Within r²SCAN, YScPtAu (P4mm) is found to have an atomic volume of 20.3 Å3/atom.
Zr3TaC2 (Pm) was studied in r²SCAN, where its atomic volume equals 16.3 Å3/atom.
Sn4S3Se (Pmmm) was studied in LDA, where its atomic volume equals 23.7 Å3/atom.
Ag2BiGaS4 (I-4) was studied in r²SCAN, where its atomic volume equals 24.7 Å3/atom.
Within r²SCAN, orthorhombic MoGe2 is found to have an atomic volume of 15.7 Å3/atom. As measured, it has a volume of 15.65 Å³/atom (diffraction).
Within PBEsol, cubic BN is found to have an atomic volume of 5.9 Å3/atom. Experiment gives BN (F-43m) a volume of 5.91 Å³/atom (diffraction).
Within r²SCAN+U, Fr2UF7 (C2/c) is found to have an atomic volume of 19.2 Å3/atom.
Cs3Tl2NpCl9 (P-3m1) was studied in r²SCAN+rVV10, where its atomic volume equals 37.9 Å3/atom.